Computed values

| crystal | space group | case | observed | functional | remark | top zone-centre optical mode [1/cm] |
|---|---|---|---|---|---|---|
| CaNiGa6 | #123 | - | - | GGA-PBEsol | without LO-TO splitting | 262 |
| ZnSn5 | #65 | - | - | PET-OMat-S (machine-learned potential) | doubtful: it relaxed to a cell whose proportions differ from the given one's by over 8%; without LO-TO splitting | 111 |
| W4NiRhAl6 | #164 | - | - | PET-OMat-S (machine-learned potential) | without LO-TO splitting | 561 |
| IrTe6Br3 | #167 | - | - | r2SCAN+rVV10 | without LO-TO splitting | 179 |
| Mg3Mn4O7 | #71 | - | - | r2SCAN+U | without LO-TO splitting | 594 |
| SrAu2Sn2 | #129 | - | - | r²SCAN | has imaginary modes; without LO-TO splitting | 169 |
| La2Ge2Se | #166 | at 6 GPa | - | PET-OMAD-S (machine-learned potential) | without LO-TO splitting | 229 |
| magnetite (Fe3O4) | Fd-3m | - | highest zone-centre phonon 670 cm⁻¹ (cubic spinel (above Verwey transition), single crystal, 150 K, polarized Raman scattering) | r²SCAN | without LO-TO splitting | 619 |
| SnFe3Ge2 | P6/mmm | -0.5% uniaxial strain along [11-20] | - | GGA-PBEsol | without LO-TO splitting | 314 |
| Ti4O7 | #1 | - | - | r2SCAN+U | without LO-TO splitting | 759 |
| CsScCdF6 | P312 | - | - | HSE | without LO-TO splitting | 480 |
| In8P3As4Sb | Pm | - | - | GGA-PBEsol | without LO-TO splitting | 313 |
| L12 TiIr3 | #221 | +1% biaxial strain parallel to (001) | - | SevenNet-0 (machine-learned potential) | without LO-TO splitting | 167 |
| RbTl2NbSe4 | I-42m | - | - | r²SCAN | without LO-TO splitting | 313 |
| La3AlTe6 | #36 | - | - | r2SCAN+rVV10 | without LO-TO splitting | 322 |
| CdHgSSe | P3m1 | -2.4% biaxial strain in the (0001) plane | - | r²SCAN | without LO-TO splitting | 259 |
| LiLaTe2 | #166 | - | - | HSE | without LO-TO splitting | 201 |
| paracostibite CoSbS | - | - | - | r²SCAN | without LO-TO splitting | 362 |
| Mg2HgZnTe4 | #25 | -0.8% biaxial strain parallel to (100) | - | r2SCAN+D3(BJ) | without LO-TO splitting | 271 |
| PtNi | #166 | +0.5% biaxial strain parallel to (11-20) | - | GGA-PBEsol | without LO-TO splitting | 255 |
| BSeF | R3m | - | - | PET-MAD-S 1.6+D3(BJ) (machine-learned potential) | without LO-TO splitting | 1168 |
| Zn3Ti2O7 | Cmc21 | - | - | r²SCAN | without LO-TO splitting | 757 |
| SrAg2S2 | #141 | - | - | GGA-PBEsol | without LO-TO splitting | 349 |
| Al2O3 | #194 | - | Al2O3 (corundum, R-3c): highest zone-centre phonon 751 cm⁻¹ (ceramic, Raman backscattering) | GGA-PBEsol | without LO-TO splitting | 841 |